[vdW-DF2] Cu₂S₄SnZn in I4̄, #82: unit-cell edge length a = 5.637 Å, c-axis length = 11.256 Å [observed: a = 5.427, c = 10.854 Å (kesterite)]
[HSE06+D3] PtSe₂ in R3̄m, #166: unit-cell edge length a = 3.680 Å, c-axis length = 17.34 Å, ρ_calc = 8.647 g cm⁻³, mean NN distance = 2.493 Å, average interlayer spacing = 5.780 Å [observed: PtSe2 (P-3m1): density = 9.53 g/cm³]
[vdW-DF3-opt2] Al₆BeO₁₀ in P2₁/c, #14: unit-cell edge length a = 8.965 Å, unit-cell parameter b = 13.889 Å, c-axis length = 9.599 Å, crystallographic angle β = 90.02 deg
[r²SCAN] CuLaO₃ in R3̄c, #167, Cl replacing Cu (Cl_Cu), 1 of 8 replaced: unit-cell edge length a = 5.527 Å, c-axis length = 13.21 Å, average of the 6 shortest interatomic distances from the doping site = 1.725 Å, volume change per atom = 1.537 %
[r²SCAN] Ca₂PdPt in Fm3̄m, #225: unit-cell edge length a = 6.953 Å
[r²SCAN] C₆Mo₂Si₃V in P3m1, #156, ε_[11̄00] = +2%, uniaxial: unit-cell edge length a = 3.169 Å, c-axis length = 15.91 Å, ρ_calc = 4.854 g cm⁻³, mean NN distance = 1.922 Å, shortest Si–neighbor distance in the first coordination shell = 1.894 Å, distance from silicon to the furthest atom in its first coordination sphere = 1.927 Å
[r²SCAN] TiNb3 in Fm-3m: unit-cell edge length a = 6.572 Å, ρ_calc = 7.643 g cm⁻³, mean NN distance = 2.846 Å, shortest interatomic contact = 2.846 Å
[r²SCAN+D3(BJ)] C₂H₁₈HgN₂O₁₂S₂ in P1̄, #2, pressure: 1 GPa: unit-cell edge length a = 6.867 Å, unit-cell parameter b = 7.190 Å, c-axis length = 7.316 Å, ρ_calc = 2.715 g cm⁻³, mean NN distance = 1.181 Å, mean distance between the mercury site and the 6 closest atoms = 2.350 Å
[r²SCAN+D3(BJ)] CdI2-type HfSe₂, ε_[112̄0] = -0.5%, uniaxial: unit-cell edge length a = 3.742 Å, c-axis length = 6.205 Å, ρ_calc = 7.448 g cm⁻³, mean NN distance = 2.659 Å, shortest Se–neighbor distance in the first coordination shell = 2.659 Å, distance from selenium to the furthest atom in its first coordination sphere = 2.663 Å [observed: unstrained HfSe2 (CdI2 type, P-3m1): a = 3.748 Å; unstrained HfSe2 (P-3m1): density = 7.46 g/cm³]
[BEEF-vdW] Na2Ti2As2O in I4/mmm: unit-cell edge length a = 4.094 Å, c-axis length = 15.350 Å [observed: a = 4.081, c = 15.331 Å (anti-K2NiF4 type, 310 K, powder neutron diffraction)]
[LAK] ilmenite BiNaO₃ in R3̄, #148: unit-cell edge length a = 5.626 Å, c-axis length = 15.716 Å [observed: a = 5.567, c = 15.989 Å (neutron powder diffraction)]
[PBEsol] MgSr₅Zn₂ in Fmmm, #69: unit-cell edge length a = 12.16 Å, unit-cell parameter b = 12.19 Å, c-axis length = 15.80 Å
[r²SCAN+rVV10] InGe6Te8 in R-3: unit-cell edge length a = 9.766 Å, c-axis length = 16.58 Å, ρ_calc = 5.717 g cm⁻³, mean NN distance = 2.716 Å, average interlayer spacing = 5.527 Å
[r²SCAN] Cu₃Ga₄InO₈ in Pmm2, #25, Zn replacing Ga (Zn_Ga) (site 1 of 2), 1 of 8 replaced: unit-cell edge length a = 2.986 Å, unit-cell parameter b = 11.79 Å, c-axis length = 5.198 Å, average of the 6 shortest interatomic distances from the doping site = 2.083 Å, volume change per atom = 0.626 %
[r²SCAN] AsCrSb₄Zr₁₀ in C2, #5: unit-cell edge length a = 12.39 Å, unit-cell parameter b = 11.10 Å, c-axis length = 5.506 Å
[PBE0] L21 AlCo₂Ti: unit-cell edge length a = 5.876 Å [observed: a = 5.847 Å (L2_1 (Heusler))]
[PBE+D3] PrH2 in Fm-3m: unit-cell edge length a = 5.508 Å [observed: a = 5.51 Å (fluorite, 298 K)]
[r²SCAN] body-centered cubic Pd: unit-cell edge length a = 3.113 Å, ρ_calc = 11.72 g cm⁻³, mean NN distance = 2.696 Å, shortest interatomic distance involving Pd = 2.696 Å [observed: Pd (Fm-3m): density = 12.02 g/cm³ (wrought metal)]
[r²SCAN] F₆GeSr in Fm3̄m, #225, +2.4% biaxial strain parallel to (111): unit-cell edge length a = 8.439 Å, ρ_calc = 3.039 g cm⁻³, mean NN distance = 1.878 Å, shortest F–neighbor distance in the first coordination shell = 1.801 Å, distance from fluorine to the furthest atom in its first coordination sphere = 1.801 Å, strain along the (111) plane normal = -3.926 %
[r²SCAN] Cu₂GaInS₂Se₂ in Fmm2, #42: unit-cell edge length a = 7.823 Å, unit-cell parameter b = 7.907 Å, c-axis length = 11.08 Å, ρ_calc = 5.171 g cm⁻³, mean NN distance = 2.353 Å
[r²SCAN] BaSr in P6₃/mmc, #194: unit-cell edge length a = 4.401 Å, c-axis length = 14.53 Å, ρ_calc = 3.065 g cm⁻³, mean NN distance = 4.401 Å
[r²SCAN] Au₄Pd₂Sr in I4/mmm, #139: unit-cell edge length a = 7.030 Å, c-axis length = 5.430 Å, ρ_calc = 13.47 g cm⁻³, mean NN distance = 2.793 Å
[r²SCAN] Ga₃V₅ in I4̄m2, #119: unit-cell edge length a = 3.669 Å, c-axis length = 16.20 Å, ρ_calc = 7.065 g cm⁻³, mean NN distance = 2.595 Å, shortest interatomic contact = 2.594 Å
[HSE06] Al₂Te₃ in I4₁md, #109: unit-cell edge length a = 7.738 Å, c-axis length = 11.98 Å, ρ_calc = 4.043 g cm⁻³, mean NN distance = 2.601 Å, average distance from Al to its 4 nearest neighbors = 2.640 Å [observed: Al2Te3 (hexagonal): density = 4.5 g/cm³ (298 K)]
[RPBE] As₃Sn₄ in R3̄m, #166: unit-cell edge length a = 4.188 Å, c-axis length = 37.346 Å [observed: a = 4.09, c = 36.06 Å (laitakarite type)]
[r²SCAN] O₅PbTi₂ in Pmmn, #59, pressure: 4.5 GPa: unit-cell edge length a = 3.859 Å, unit-cell parameter b = 11.89 Å, c-axis length = 4.104 Å, ρ_calc = 6.751 g cm⁻³, mean NN distance = 1.918 Å, shortest Ti–neighbor distance in the first coordination shell = 1.722 Å
[PBEsol] inverse spinel Mg₂O₄Ti in Imma, #74, P replacing O (P_O) (next to 3 Mg and 1 Ti), 1 of 16 replaced: unit-cell edge length a = 5.992 Å, unit-cell parameter b = 6.099 Å, c-axis length = 8.614 Å, average of the 4 shortest interatomic distances from the doping site = 2.416 Å, volume change per atom = 5.020 %
[PBEsol] Ca₄O₅Sr in C2/m, #12: unit-cell edge length a = 11.38 Å, unit-cell parameter b = 3.427 Å, c-axis length = 8.416 Å, ρ_calc = 3.812 g cm⁻³, mean NN distance = 2.369 Å, lattice angle β of the conventional cell = 119.5 deg
[r²SCAN] BeHgS₂ in R3m, #160, Ga replacing Hg (Ga_Hg), 1 of 13 replaced: unit-cell edge length a = 3.734 Å, c-axis length = 19.36 Å, average of the 4 shortest interatomic distances from the doping site = 2.294 Å, volume change per atom = -0.822 %
[r²SCANh] Tl3AsS4 in Pnma: unit-cell edge length a = 9.050 Å, unit-cell parameter b = 10.982 Å, c-axis length = 9.209 Å [observed: a = 8.894, b = 10.855, c = 9.079 Å (diffraction, on the paper's own axes)]
[r²SCAN] Al₄Co₃Pt in P4/mmm, #123, ε_[110] = -0.75%, uniaxial: unit-cell edge length a = 2.791 Å, c-axis length = 12.31 Å, ρ_calc = 8.303 g cm⁻³, mean NN distance = 2.470 Å, shortest Pt–neighbor distance in the first coordination shell = 2.676 Å, distance from platinum to the furthest atom in its first coordination sphere = 2.791 Å
[r²SCAN+D3(BJ)] Hf₂S₁₀TiZr₂ in Cm, #8: unit-cell edge length a = 13.22 Å, unit-cell parameter b = 3.603 Å, c-axis length = 13.76 Å